Computed values

compound	space group	case	method	remark	result	observed
LuTeCl	Pmmn, #59	-	r2SCAN+rVV10 shifted to the HSE06 gap	-	calculated absorption edge offset above Eg 1.10 eV; photon energy at which the direct absorption coefficient reaches 10 μm⁻¹ 3.20 eV; direct contribution to the absorption coefficient at 589 nm 0.00 per μm; theoretical maximum power conversion efficiency of a 0.5 μm thick solar cell from direct absorption 3.7 %	-
CuSb	P2₁/m, #11	P = 8 GPa	LDA	-	calculated Eg 0.00 eV	-
BaSrBiInS₅	Cmc2₁, #36	-	HSE06	-	calculated Eg 2.40 eV	-
calcite-type InBO₃	-	gap: HSE06, wavelength: 589, thickness: 500	r2SCAN with independent particles and HSE06's gap	-	polarization-dependent absorption edge shift 0.71 eV; abs. coeff. (589 nm) 0.00 per μm; maximum theoretical power conversion efficiency (PCE) of a solar absorber layer 500 nm thick 0.0 %; ion-clamped dielectric constant within the independent-particle approximation (IPA) 3.20; Abbe value 56.9	-
Sr3Os2O10	C2/m	-	r2SCAN	-	energy above the hull (EAH) 0.0 meV atom⁻¹; E_coh per atom 5.36 eV per atom; density ρ 6.43 g/cm3; DFT+SOC formation energy -2.019 eV per atom	-
titanium hafnium yttrium oxide glass (Ti₀.₆₆Hf₀.₁₉Y₀.₁₅O₁.₉₂₅)	-	-	r2SCAN+rVV10	a learned potential made the glass; this method failed its lab check; its conductivities tend to be low	harmonic (Allen-Feldman) thermal conductivity at 600 K 1.22 W m⁻¹ K⁻¹	-
UNCl	P4/nmm, #129	evaluated at temperature T = 600 K	r2SCAN	-	median mean free path Λ of thermal energy carriers 3.6 nm; median group velocity of heat-carrying phonons 2.5 km/s; median relaxation time of heat-carrying phonons 2.2 ps	-
YZr4Ru5	P4/mmm	-	r2SCAN	-	main component Vzz of the EFG tensor at Y -2.60 ×10²¹ V/m²; ηQ(Y) 0.00	-
CuCd₂GaS₄	I-42m, #121	-	r2SCAN	-	directionally averaged hole effective mass (harmonic mean) 0.675 m_e	-
double perovskite Sr₂AlTaO₆	Fm-3m, #225	+2% [110] uniaxial strain	r2SCAN	-	onset energy of strong light absorption (abs. coeff. 10/μm) 4.841 eV; optical reflectivity at a wavelength of 589 nm 12.64 %; index of refraction at 589 nm 2.103; extinction coefficient at 589 nm 0.000; index of refraction at 193 nm 1.636	-
SrAgIn3	I4mm	-	r2SCAN	-	volume 26.7 Å³ per atom	-
C₁₇H₁₇N₃O₃	P-1, #2	-	r2SCAN+rVV10	-	E(VB) − E(VB−1) 0.37 eV	-
LaCoSeO6	P312	-	r2SCAN+U	-	298 K rms displacement ⟨u_c²⟩^(1/2) of oxygen atoms 0.085 Å; root-mean-square displacement of oxygen perpendicular to the c axis at 298 K 0.079 Å	-
NbAuGa	P-6m2, #187	lattice parameters set to ZrAuGa values	AM05	doubtful: it relaxed to a cell whose proportions differ from the given one's by over 8%	density of electronic states g(E) within roughly 0.4 eV on either side of the Fermi level 0.651 states/eV per atom	-
MgFeIr	P4/nmm, #129	-	r2SCAN	-	density ρ 9.99 g/cm3; E_compound − E_competing phases 39 meV atom⁻¹; E_coh per atom 4.75 eV per atom; density of states at the Fermi level 0.36 per eV per atom	-
Ca₆VN₅	P6₃/mcm, #193	-	r2SCAN	-	main component Vzz of the EFG tensor at Ca 3.22 ×10²¹ V/m²; ηQ(Ca) 0.18; Ca quadrupolar coupling magnitude 3.18 MHz; highest-frequency Ca NQR line 0.678 MHz; main component Vzz of the EFG tensor at V 14.3 ×10²¹ V/m²; ηQ(V) 0.00	-
CH₆BF₄N₃	R3m, #160	P = 4 GPa	HSE06+BSE	-	binding energy of the first direct exciton 1.801 eV; spectral position of the lowest-energy bright exciton 5.621 eV; refractive index at 589 nm including excitonic effects 1.605	-
Au₄Ni	I4/mmm, #139	-	HSE06	-	density of electronic states g(E) within roughly 0.2 eV on either side of the Fermi level 0.295 states/eV per atom	-
BaGeOF₄	Pbcm, #57	substitutional chlorine on the oxygen site	DD-RSH-CAM	-	(-1/+1) thermodynamic transition level above the valence band edge 6.97 eV; (-1/+1) thermodynamic transition level below the conduction band edge 2.33 eV	-
Fe₆CoSi	P4/mmm, #123	+0.5% equibiaxial strain in (110)	PBEsol	-	volume 10.8 Å³ per atom	-
Rb₂HgI₂F₂	I4/mmm, #139	-	r2SCAN+rVV10	-	energy above the hull (EAH) 0.0 meV atom⁻¹; E_coh per atom 2.82 eV per atom; density ρ 5.47 g/cm3; DFT+SOC formation energy -1.801 eV per atom	-
CsBeAs	C2/m	-	HSE06	-	calculated Eg 2.17 eV	-
Sr₂YAg₅S₆	C2/m, #12	-	r2SCAN	-	Ag RMS displacement per axis at 0 K 0.052 Å; Sr RMS displacement per axis at 0 K 0.045 Å; Y RMS displacement per axis at 0 K 0.041 Å; S RMS displacement per axis at 0 K 0.054 Å	-
Mg₁₀Si₃O₁₄(OH)₄	Pnn2, #34	-	LDA	-	volume 8.6 Å³ per atom	volume = 8.94 Å³/atom (diffraction)
K₃PbPu₃S₈	R-3m, #166	-	r2SCAN+rVV10	-	DOS at EF with SOC 0.87 per eV per atom	-
Ti₄Ir₂In₅	P2/m, #10	-	r2SCAN	-	elastic stiffness constant C11 189 GPa; elastic stiffness constant C12 64.2 GPa; elastic stiffness constant C13 71.4 GPa; elastic stiffness constant C22 223 GPa; elastic stiffness constant C23 72.1 GPa; elastic stiffness constant C33 205 GPa	-
PtSb₂	Pnnm, #58	-	SCAN+rVV10	-	density of electronic states g(E) within roughly 0.2 eV on either side of the Fermi level 0.196 states/eV per atom	-
C₃₂H₂₄N₂O₂	P-1, #2	-	r2SCAN+rVV10	-	formation enthalpy -0.05 eV per atom	-
Mg₄In₅Sn₂	P2/m, #10	-	r2SCAN	-	ε2 at 0.5 eV excluding the intraband (Drude) term 201; ε2 at 0.75 eV excluding the intraband (Drude) term 108; ε2 at 1 eV excluding the intraband (Drude) term 64; ε2 at 1.25 eV excluding the intraband (Drude) term 44; ε2 at 1.5 eV excluding the intraband (Drude) term 30; ε2 at 2 eV excluding the intraband (Drude) term 16	-
SrZn₂InGa	Imm2, #44	-	MACE-MPA-0 (machine-learned potential)	-	formation enthalpy -0.32 eV per atom	-
NbSb3O8	Pc	at 600 K	r2SCAN	-	lattice contribution to the thermal conductivity 1.8 W m⁻¹ K⁻¹; κ_lat without phonon-isotope scattering 1.8 W m⁻¹ K⁻¹; lattice thermal conductivity at a crystallite size of 100 nm 1.7 W m⁻¹ K⁻¹; thermal diffusivity of the lattice 0.63 mm²/s; constant-volume heat capacity 2.88 MJ/(m³ K); heat-capacity-weighted mean anharmonic linewidth relative to frequency (%) 5.9	-
NdGa₂(10-12) covered by YSb(100)	-	-	r2SCAN+rVV10	-	work of separation W_sep 1.35 J/m^2; shortest interatomic distance across the interface 2.82 Å; CPD -0.21 eV	-